1. orthorhombic CsTl<sub>3</sub>Po<sub>2</sub> (space group Immm): r2SCAN+rVV10 average volume per atom 40.9 Å³/atom
2. I-42d ZnGeAs<sub>2</sub>(110)/Fm-3m KBr(110) interface: r2SCAN+rVV10 with HSE06 band edges valence band discontinuity ΔE<sub>v</sub> (positive if higher in ZnGeAs<sub>2</sub>) 2.74 eV, conduction band discontinuity ΔE<sub>c</sub> (positive if higher in ZnGeAs<sub>2</sub>) -1.75 eV
3. Fr2CoSe2 (space group Ibam): r2SCAN+rVV10 ΔE to next VB (same spin) 0.00 eV
4. orthorhombic rubidium tetrafluoroaluminate (space group Pmmn): r²SCAN Debye velocity v<sub>D</sub> 3.29 km s⁻¹, max. P-wave velocity V<sub>P</sub> over all directions 5.86 km s⁻¹, min. single-crystal sound speed (all directions) 2.51 km s⁻¹, characteristic acoustic impedance of the polycrystalline material 19.2 MRayl, minimum lattice thermal conductivity at 300 K (Cahill model) 0.96 W/(m·K)
5. Fm-3m Pt(111) on Cmcm NiB(111): r2SCAN+rVV10 W<sub>sep</sub> 4.20 J/m2, shortest nearest-neighbor distance across the interface 2.02 Å, Φ(Pt) − Φ(NiB) 0.474 eV
6. P4<sub>1</sub>2<sub>1</sub>2 Ti<sub>5</sub>Si<sub>4</sub>(001) on P-42<sub>1</sub>m BaS<sub>3</sub>(001): r2SCAN+rVV10 (remark: this method failed a lab check: work of separation) W<sub>sep</sub> 3.40 J/m2
7. monoclinic Cu<sub>3</sub>TaSeS<sub>2</sub>Te (space group Cm): AM05 average volume per atom 22.1 Å³/atom
8. marrite (AgPbAsS<sub>3</sub>), lead vacancy (V<sub>Pb</sub>): r2SCAN with HSE06 band edges (remark: further charges may be stable) (2+/2-) level relative to the valence band maximum 0.53 eV, (2+/2-) level's depth below the conduction band minimum 1.56 eV
9. orthorhombic SiSSe (space group Ima2), +2% isotropic strain within the (010) plane: LDA (remark: doubtful: it relaxed to a cell whose proportions differ from the given one's by over 8%) softest optical mode frequency at q = 0 (negative if unstable) 59.58 cm⁻¹
10. orthorhombic Cs<sub>2</sub>Cu<sub>2</sub>VTe<sub>4</sub> (space group C222): HSE06 calculated VBM–CBM gap 0.37 eV
11. monoclinic La<sub>2</sub>Ag<sub>3</sub>SnSe<sub>6</sub> (space group C2/m): r2SCAN+rVV10 DOS at the Fermi level (SOC included) 0.37 per eV per atom
12. tetragonal ordered BaIrSn<sub>0.5</sub>Si<sub>0.5</sub> (space group P4mm), 119Sn Mössbauer spectroscopy: r2SCAN+rVV10 Sn IS vs. CaSnO<sub>3</sub> or SnO<sub>2</sub> 1.80 mm/s, QS(Sn) 0.39 mm/s, EFG V<sub>zz</sub> (Sn) -4.65 ×10²¹ V/m², EFG asymmetry parameter η at the Sn site 0.00
13. monoclinic Sr<sub>5</sub>Ge<sub>2</sub>N<sub>6</sub> (space group C2/c), nitrogen interstitial (N<sub>i</sub>): r2SCAN with HSE06 band edges (remark: further charges may be stable) number of unpaired electrons per defect of charge +3 0.00, number of unpaired electrons per defect of charge +2 1, number of unpaired electrons per defect of charge +1 2, number of unpaired electrons per defect of charge 0 1, number of unpaired electrons per defect of charge -1 0.00
14. CsRb2MgCl5 (space group Immm): r2SCAN+rVV10 m*<sub>DOS</sub> (electrons) 0.46 m0, effective density of states in the conduction band at 300 K 7.8e+18 per cm³, energy separation to the next conduction band 1.30 eV, hole effective mass m<sub>h</sub>* 3.2 m0, hole DOS effective mass 9.2 m0, effective DOS N<sub>v</sub> (T = 300 K) 7.1e+20 per cm³
15. orthorhombic BaLa<sub>2</sub>CrO<sub>5</sub> (space group Immm): r2SCAN+U heat of formation -3.12 eV/atom
16. orthorhombic HfPd<sub>2</sub>Pt (space group Cmcm): r²SCAN heat of formation -0.97 eV/atom
17. monoclinic ordered Cs<sub>3</sub>AuBr<sub>1.5</sub>Cl<sub>0.5</sub> (space group C2/m): HSE06 calculated VBM–CBM gap 3.77 eV
18. LaMoO4Br (space group Pc): r²SCAN elastic tensor component C<sub>44</sub> 53.9 GPa, elastic tensor component C<sub>55</sub> 25.4 GPa, elastic tensor component C<sub>66</sub> 17.7 GPa, elastic tensor component C<sub>15</sub> 0.1 GPa, elastic tensor component C<sub>25</sub> -0.3 GPa, elastic tensor component C<sub>35</sub> 0.0 GPa
19. NaAgInBr6 (space group P312): r2SCAN+rVV10 μ_Ag 0.30 μB, μ_Br 0.09 μB
20. hexagonal K<sub>6</sub>Na<sub>3</sub>GaP<sub>4</sub> (space group P6<sub>3</sub>/mmc): r2SCAN+rVV10 distance between the nearest gallium and phosphorus atoms 2.32 Å, distance between the nearest sodium and phosphorus atoms 3.06 Å, distance between the nearest potassium and sodium atoms 3.23 Å
21. CsCl-type caesium bromide (space group Pm-3m): BEEF-vdW effective isotropic shear modulus μ 6.18 GPa, orientation-averaged Young's modulus 15.6 GPa, isotropic Poisson ratio ν 0.263, elastic stiffness coefficient c<sub>11</sub> 25.2 GPa, elastic stiffness coefficient c<sub>12</sub> 3.9 GPa, elastic stiffness coefficient c<sub>13</sub> 3.9 GPa [experiment: shear modulus = 8.8 GPa, Young's modulus = 22.4 GPa (polycrystal, 293 K, Hill average computed from single-crystal elastic constants), Poisson's ratio = 0.27, C11 = 30.63 GPa (CsCl type, single crystal, 298 K), C12 = 8.27 GPa (CsCl type, single crystal, 286 K, adiabatic)]
22. rhombohedral CaMgTe<sub>2</sub> (space group R-3m): r²SCAN shear modulus 27 GPa, Young's modulus (Y) 68 GPa
23. tetragonal Hf<sub>8</sub>In (space group I4/mmm): MACE-MPA-0 (machine-learned potential) average volume per atom 22.1 Å³/atom
24. tetragonal Sr<sub>2</sub>Pt<sub>4</sub>ZnGe<sub>3</sub> (space group P-4m2): r²SCAN elastic tensor component C<sub>11</sub> 155 GPa, elastic tensor component C<sub>12</sub> 69.3 GPa, elastic tensor component C<sub>13</sub> 103 GPa, elastic tensor component C<sub>33</sub> 146 GPa, elastic tensor component C<sub>44</sub> 35.2 GPa, elastic tensor component C<sub>66</sub> 3.7 GPa
25. hexagonal Rb<sub>5</sub>AgAs<sub>2</sub> (space group P6<sub>3</sub>/mmc): r2SCAN+rVV10 (remark: elastically unstable) volumetric mass density 3.74 g/cm3
26. tetragonal SrNiPtSi<sub>2</sub> (space group I-4m2): r²SCAN ρ × λ (worst axis) 13.7 ×10⁻¹⁶ Ω m²
27. orthorhombic MnScInSe<sub>3</sub> (space group Cmcm): r²SCAN mean combined spin moment of each Mn atom and the polarization it induces 4.85 μB
28. monoclinic C<sub>4</sub>H<sub>16</sub>I<sub>4</sub>N<sub>2</sub>O<sub>2</sub>Pb (010) (space group P2<sub>1</sub>/c), H termination above HI, from the bulk band edges: r2SCAN+rVV10 surface ionisation energy 5.66 eV
29. Li2HfSe2S (space group Immm): r²SCAN heat of formation -1.57 eV/atom
30. orthorhombic SrLaAgS<sub>3</sub> (space group Pnma): r2SCAN+rVV10 shifted to the HSE06 gap RI (long-wavelength limit) 2.39, optical permittivity ε<sub>opt</sub> 5.72, refractive index at 589 nm 2.55, birefringence in the long-wavelength limit 0.038, Δn(589 nm) 0.052, threshold energy for direct absorption of 1 per micrometer 2.61 eV
31. GeBi2Te4 (space group R-3m): r2SCAN+rVV10 (remark: without LO-TO splitting) highest Γ-point phonon frequency 153 cm⁻¹ [experiment: highest zone-centre phonon = 159.8 cm⁻¹ (single crystal, 4 K, Raman scattering)]
32. wurtzite ZnO (space group P63mc), Cu on Zn's site next to Ga on Zn's site: r²SCAN (+/0) level relative to the valence band maximum 1.20 eV